Computed values

ordered AlSb0.6As0.4 in Cm, under biaxial strain of +0.75% in the (001) plane by HSEsol -> calculated E_g 1.62 eV
CaAlO(BO3) in Ccc2, Li atom occupying a Ca lattice site by r²SCAN with HSE06 band edges (remark: further charges may be stable) -> 0–0 transition energy for electron capture starting from charge state 0 4.39 eV, E_rel (e⁻ capture at q = 0) 1.48 eV, mean phonon energy E_ph for capture of an electron by the 0 charge state 92 meV, lower bound to the Huang-Rhys S factor for electron capture at a centre in charge state 0 16.1, classical CC-diagram barrier to nonradiative electron trapping by a defect of charge 0 1.43 eV, emission peak energy for radiative electron capture in charge state 0 2.91 eV
In4AlP4Sb in Imm2, +3% biaxial strain in the (001) plane by DFT (PBEsol) -> atomic volume 26.5 Å3/atom
AuC6F5 in Cmcm by r²SCAN+D3(BJ) -> median of the energy distribution of optical transitions 5.469 eV
Ba2PdAu4Ge3 in P-4m2 by DFT (r2SCAN) -> mean atoms-in-molecules (AIM) basin volume for Ba 25.0 Å3, mean atoms-in-molecules (AIM) basin volume for Pd 20.3 Å3, mean atoms-in-molecules (AIM) basin volume for Au 24.8 Å3, mean atoms-in-molecules (AIM) basin volume for Ge 19.1 Å3
Ba2InGaO5 in Imma, In vacancy, growth conditions giving the lowest defect formation energy by r²SCAN with HSE06 band edges -> formation energy at the VBM for charge state +3 3.10 eV, formation energy at the VBM for charge state +2 3.32 eV, formation energy at the VBM for charge state 0 4.34 eV, formation energy at the VBM for charge state -1 5.19 eV, formation energy at the VBM for charge state -2 5.88 eV, formation energy at the VBM for charge state -3 6.96 eV
Mg3Al8Si3P14 in Pm by DFT (PBEsol) -> net spin moment 0.00 μB per atom
AcZnPuO6 in P312 by DFT (r2SCAN) -> enthalpy of formation -2.60 eV/atom
CuSi2P3 in Cc, 600 K by DFT (r2SCAN) -> cubic anharmonic force as a percentage of the harmonic force at classical thermal displacements 22, Γ_4ph as a percentage of Γ_total for heat-carrying phonons 9
Cu2HgSnS2Se2 in C2 by PET-OMAD-S (machine-learned potential) -> bulk modulus K 65 GPa
La10Si8O3 in P6/mmm, La_Si–Si_La double antisite, charge: 0 by DFT (r2SCAN) (remark: ends as another defect, in which an exchanged atom lies far from the site that it was given) -> energy required to interchange two atoms on nearby lattice sites 4.00 eV
rock-salt RbI in Fm-3m by B3PW91 -> calculated E_g 5.26 eV; vs measured: band gap 6.1 eV (rocksalt)
ZrB2(0001) [P6/mmm]/AlN(0001)A [P63mc] interface by r²SCAN+rVV10 -> minimum interfacial distance 2.07 Å, interfacial dipole shift -0.653 eV
KNaEuTaO5 in P4/nmm by DFT (r2SCAN) -> principal component of the electric field gradient at the potassium site 2.10 ×10²¹ V/m², EFG asymmetry (K) 0.00, modulus of the potassium nuclear quadrupole coupling e²Qq/h 3.06 MHz, highest NQR transition frequency for K 1.53 MHz, principal component of the electric field gradient at the sodium site 0.76 ×10²¹ V/m², EFG asymmetry (Na) 0.00
ordered Mg0.5Cd0.5Te (110) in I-42d by r²SCAN+rVV10 -> surface formation energy 0.42 J/m²
La4NS3Cl3 in P63mc, 300 K by DFT (r2SCAN) -> intragrain lattice thermal conductivity along a for a grain size of 100 nm 0.64 W/(m·K), grain-interior phonon thermal conductivity parallel to b at 100 nm grain size 0.64 W/(m·K), lattice contribution to the thermal conductivity along c within one grain of size 100 nm 0.92 W/(m·K)
barium cobalt vanadate in I41/acd, 300 K by r²SCAN+U -> frequency below which phonons contribute 50% of κ_L in 100 nm grains 59 cm-1, frequency below which phonons contribute 90% of κ_L in 100 nm grains 241 cm-1
BaCa2Si3O9 (100) in P-1, top layer O, then O and O, from the bulk band edges by DFT (r2SCAN) -> surface electron affinity (EA) 0.70 eV
AgSn2Bi3 in Cc by DFT (PBEsol) -> ρ_calc 7.368 g/cm3, average distance from each atom to its closest neighbor 2.810 Å, unit-cell edge length a 8.040 Å, b lattice parameter 14.20 Å, cell parameter along the c axis 8.135 Å, β (conventional cell) 109.3 degrees
LaPd2PtAuAg in Cm by DFT (r2SCAN) -> ρ_calc 12.45 g/cm3, average distance from each atom to its closest neighbor 2.855 Å, mean Pt–neighbor distance (6 nearest neighbors) 2.721 Å, mean Au–neighbor distance (6 nearest neighbors) 2.714 Å
Y6OsBr10 in P-1 by r²SCAN+rVV10 -> energy above the convex hull 3 meV atom⁻¹, crystal binding energy relative to isolated atoms 4.68 eV/atom, ρ_calc 4.80 g/cm3, E_form (SOC) -1.772 eV/atom
C15Bi2O15W3 in P-1 by DD-PBE0+SOC -> calculated minimum direct band gap 2.975 eV
diberyllium carbide in Fm-3m by PET-MAD (a learned potential that was trained on r²SCAN), at its own relaxed structure and not DFT's -> enthalpy of formation -0.29 eV/atom; vs measured: formation enthalpy -28 kcal/mol (cubic)
SrPdWO6 in P312 by DFT (r2SCAN) -> atomic volume 14.0 Å3/atom
Mg2Ir5SiB2 in P4/mbm, (210) surface, ending in MgIrSi (out of Mg2Ir3Si) over Mg and, on the other side, ending in MgIr2 (out of Mg2Ir3Si) over Mg by DFT (r2SCAN) -> mean specific surface energy 2.36 J/m², directionally averaged mean tensile surface stress f 2.2 N/m
ScVPd6 in P4/mmm by DFT (r2SCAN) -> atomic volume 15.1 Å3/atom
Sr2Ir5B4 (111) in Fmmm, top layer a half-occupied layer of Ir, then Sr by DFT (r2SCAN) -> direction-averaged surface stress (tensile positive) 1.8 N/m
TlMnAlF6 in P312 by r²SCAN+U -> magnetization 0.40 T
Ag3HF2 in P-3m1 by DFT-LDA -> bulk modulus K 111 GPa
DyMoO4Cl in C2/m, Mg atom occupying a Dy lattice site, growth conditions giving the lowest defect formation energy by r²SCAN with HSE06 band edges -> formation energy at the VBM for charge state +1 1.85 eV, formation energy at the VBM for charge state 0 2.20 eV, formation energy at the VBM for charge state -1 3.33 eV
Magnéli phase V6O11 by r²SCAN+U -> energy above the convex hull 0.0 meV atom⁻¹, ρ_calc 4.65 g/cm3
Mg2FeIrO6 in R3 by r²SCAN+U -> ħω_p 0.27 eV, RMS Fermi velocity 0.81 ×10⁵ m/s, ρ_0 × λ 588 ×10⁻¹⁶ Ω m², smallest principal plasma frequency 0.26 eV, maximum plasma frequency 0.27 eV, ρ_0λ along the best axis 584 ×10⁻¹⁶ Ω m²